DFT results

We ran r2SCAN with HSE06 band edges on N on the O site (NO) in wollastonite-2M (CaSiO3) (site 4e at 0.27 0.12 0.39) and found that its transition level above valence band (+1/0) is 1.23 eV, its transition level below conduction band (+1/0) is 5.47 eV, its transition level above valence band (0/-1) is 2.88 eV and its transition level below conduction band (0/-1) is 3.82 eV.

When W4Ni3 in P6/mmm is calculated with EAM (force field), the shear modulus (Hill average) is 98.00 GPa, the Young's modulus (Hill average) is 254.4 GPa, the elastic constant C11 is 391.8 GPa, the elastic constant C12 is 160.4 GPa, the elastic constant C13 is 106.2 GPa and the elastic constant C33 is 367.0 GPa.

When tetragonal GeO2 (+4.5% shear strain between [001] and [110]) is calculated with PBEsol, the lowest optical phonon at the zone centre (negative if imaginary) is 147.3 cm⁻¹, the mean electronic relative permittivity is 4.475 and the long-wavelength refractive index (mean over directions) is 2.115. When unstrained GeO2 (P42/mnm) is measured, the electronic permittivity is 4.4 (along c). When unstrained GeO2 (tetragonal, rutile, P42/mnm) is measured, the refractive index is 2.05.

We ran SevenNet-0 (machine-learned potential) on Ti3Ir2NiGa2Al in Amm2 and found that its formation energy is -0.76 eV per atom.